Simulation summary

crystal & space group & system & functional & remark & result & expt. \\
\hline
K$_2$Ag$_2$F$_5$ & No. 12 & - & r²SCAN & - & convex hull distance ΔE$_{hull}$ 31 meV per atom; atomisation energy per atom 3.34 eV atom⁻¹; DOS at the Fermi level 0.13 per eV per atom; Sommerfeld parameter γ from the bare DOS at E$_F$ 2.79 mJ/(mol K²); calculated density 4.06 g/cc & - \\
Gd$_6$CoTe$_2$ & No. 189 & -1% uniaxial strain along [0001] & PBEsol+DMFT & - & Sommerfeld constant 18.162 mJ/(mol K²) & - \\
B11 TiAg & P4/nmm & +2.4% uniaxial strain along [110], other dimensions held & PBEsol+DMFT & - & Sommerfeld constant 1.782 mJ/(mol K²) & - \\
V$_{12}$CoSi$_3$ & No. 47 & - & r²SCAN & - & convex hull distance ΔE$_{hull}$ 6 meV per atom; atomisation energy per atom 5.09 eV atom⁻¹; DOS at the Fermi level 0.92 per eV per atom; Sommerfeld parameter γ from the bare DOS at E$_F$ 34.7 mJ/(mol K²); calculated density 6.20 g/cc & - \\
NiAgTe & P4/nmm & - & PBEsol+DMFT & - & Sommerfeld constant 5.334 mJ/(mol K²) & - \\
Li$_4$BaYb$_2$As$_4$ & No. 71 & - & r²SCAN & - & convex hull distance ΔE$_{hull}$ 42 meV per atom; atomisation energy per atom 3.28 eV atom⁻¹; DOS at the Fermi level 0.55 per eV per atom; Sommerfeld parameter γ from the bare DOS at E$_F$ 14.3 mJ/(mol K²); calculated density 5.80 g/cc; formation energy with SOC -1.106 eV atom⁻¹ & - \\
CaLaNi$_2$ & No. 160 & - & r2SCAN+rVV10 & - & convex hull distance ΔE$_{hull}$ 53 meV per atom; atomisation energy per atom 4.22 eV atom⁻¹; DOS at the Fermi level 0.70 per eV per atom; Sommerfeld parameter γ from the bare DOS at E$_F$ 6.56 mJ/(mol K²); calculated density 4.83 g/cc & - \\
MgZr$_3$Ru$_2$ & No. 123 & - & PBEsol+DMFT & - & Sommerfeld constant 3.966 mJ/(mol K²) & - \\
glassy S$_{0.63}$Sb$_{0.37}$ & - & - & r2SCAN+rVV10 & a learned potential made the glass & phonon entropy at 300 K 4.35 k_B per atom; phonon zero-point energy 33.0 meV per atom & - \\
Ca$_6$Mg$_5$Ag & No. 65 & - & r²SCAN & - & convex hull distance ΔE$_{hull}$ 45 meV per atom; atomisation energy per atom 2.09 eV atom⁻¹; DOS at the Fermi level 0.70 per eV per atom; Sommerfeld parameter γ from the bare DOS at E$_F$ 19.8 mJ/(mol K²); calculated density 2.15 g/cc & - \\
SrIn$_{12}$Bi$_6$ & No. 148 & - & r2SCAN+rVV10 & - & convex hull distance ΔE$_{hull}$ 80 meV per atom; atomisation energy per atom 2.64 eV atom⁻¹; DOS at the Fermi level 0.47 per eV per atom; Sommerfeld parameter γ from the bare DOS at E$_F$ 20.9 mJ/(mol K²); calculated density 8.02 g/cc; formation energy with SOC -0.066 eV atom⁻¹ & - \\
post-perovskite CaPtO$_3$ & - & - & r²SCAN & - & lowest zone-center optical phonon frequency (negative if imaginary) 106.4 cm-1; linear CTE α$_{avg}$ (300 K) 7.046 ppm/K; thermodynamic Grüneisen parameter γ$_{th}$ at 300 K 1.311; heat capacity at 300 K under constant pressure 95.00 J/(mol K); entropy S at T = 298.15 K 89.05 J/(mol K) & Grüneisen parameter 1.16 (291 K, expansion and compression by neutron powder diffraction) \\